Ag₆Cu₃F₁₄ (P1) / r2SCAN+U / computed band gap 0.00 eV
EuAgP (P6₃/mmc) / DFT-HSE06 / computed band gap 0.00 eV
ordered Sr₀.₅Ca₀.₅CuSb (P3̄m1) / DFT-r2SCAN / computed band gap 0.00 eV
LuNb₀.₅Ta₀.₅O₄ (C2/c), random solid solution / DFT-HSE06 / computed band gap 5.29 eV
Cs2AuTaSe4 (Fddd) / r2SCAN+rVV10 / computed band gap 1.86 eV
CaCO₃ (P1̄) / DFT-HSE06 / computed band gap 6.83 eV
KRuO₃ (P6₃/mmc) / DFT-HSE06 / computed band gap 2.14 eV
CdI2-type GeI₂ (P3̄m1), +1.5% biaxial strain in (0001), no Poisson relaxation / DFT-HSE06 / computed band gap 2.57 eV; vs observed: unstrained GeI2 (P-3m1): band gap 2.59 eV (optical measurement)